Computed values

Calculations on SmTbO2Se (P3m1) with r²SCAN (remark: 4f levels left out) yield an E_above_hull of 4 meV/atom and a calculated density of 7.72 g/cm^3.
With r²SCAN, we obtain for SrCa3TeS3 (Amm2) an average distance from Te to its 6 nearest neighbors of 3.083 Å.
Calculations on Gd3Si6N11 (P4bm) with r²SCAN yield a number of electrons in occupied 5d states per Gd atom of 1.3, a band center ε_5d − E_VBM of occupied Gd states of -2.76 eV, a number of electrons in occupied 4f states per Gd atom of 7.1, a band center ε_4f − E_VBM of occupied Gd states of -3.93 eV, a number of electrons in occupied 3p states per Si atom of 1.1 and a band center ε_3p − E_VBM of occupied Si states of -5.00 eV.
Calculations on CuFe2(PO4)3 (C2/c) with r2SCAN+U yield a Fermi-level density of states of 0.26 per eV per atom.
Calculations on MgGeN2 (P41212) with r²SCAN yield a bulk modulus B of 155 GPa.
Calculations on CaFe2Ga2C (P4/mmm) with r²SCAN yield a paramagnetic Curie temperature θp of -263 K.
With GW (G0W0@r2SCAN), we obtain for MgSn(BO3)2 (R-3) a calculated VBM–CBM gap of 7.03 eV.
Calculations on Cu3InCr8S16 (R3m) with r²SCAN yield an intraband plasma frequency of 0.85 eV, a Fermi velocity vF (rms) of 1.31 ×10⁵ m/s, a ρ0 × λ of 95.1 ×10⁻¹⁶ Ω m², a smallest intraband plasma frequency of 0.71 eV, a maximum plasma frequency of 0.92 eV and a resistivity scaling figure of merit ρλ for the best axis of 83.0 ×10⁻¹⁶ Ω m².
Calculations on Ba6PI3Br2 (C2/m) with r2SCAN+rVV10 yield a Ba 5d contribution to N(EF) in states per eV per Ba atom of 0.86, a P 3p contribution to N(EF) in states per eV per P atom of 0.059, an I 5p contribution to N(EF) in states per eV per I atom of 0.041 and a Br 4p contribution to N(EF) in states per eV per Br atom of 0.036.
With r2SCAN+U+rVV10, we obtain for TlFe2AuI8 (C2/m) a volume of 39.4 A^3/atom.
Calculations on Cs3Pr(PO4)2 (P-3m1) with r²SCAN yield an electron band mass of 0.77 m₀.
Calculations on Hf3ZrBi2As2 (P3m1) with HSEsol yield an electronic DOS in a window of about ±0.2 eV centered on the Fermi energy of 0.189 states/eV per atom.
With HSE, we obtain for K2InBiI6 (R3) a calculated density of 4.006 g/cm^3, an average nearest-neighbor distance of 3.217 Å, an a of 8.625 Å, a c-axis lattice parameter of 22.46 Å and an average of the 6 shortest interatomic distances from the K site of 3.616 Å.
Calculations on n-type conduction in Sb2S3 (R-3m) with r2SCAN with spin–orbit coupling (remark: The undoped crystal's own electrons and holes change the coefficient by 10 μV/K or more up to 10¹⁸ per cm³ at 600 K and up to 10¹⁹ at 900 K, and the second set's often at heavier doping and lower temperature too. Those values hang on the gap, and on giving electrons and holes the same relaxation time. r2SCAN usually makes a gap too narrow. HSE06 gives these bands a gap of 0.70 eV) yield a thermopower S with 1e+18 carriers/cm³ at 600 K of -374 μV/K, a thermopower S with 1e+19 carriers/cm³ at 600 K of -270 μV/K and a thermopower S with 1e+20 carriers/cm³ at 600 K of -106 μV/K.
Calculations on MoBr3 (P63/mcm) with r2SCAN+U+rVV10 yield a volume of 29.9 A^3/atom. Experimentally, MoBr3 (Pmmn) has a volume of 28.53 Å³/atom (diffraction).
With MS0, we obtain for MoAs2 (C2/m) (started as C2) (remark: doubtful: it includes the strain energy of another functional's geometry) a formation enthalpy of -0.29 eV per atom.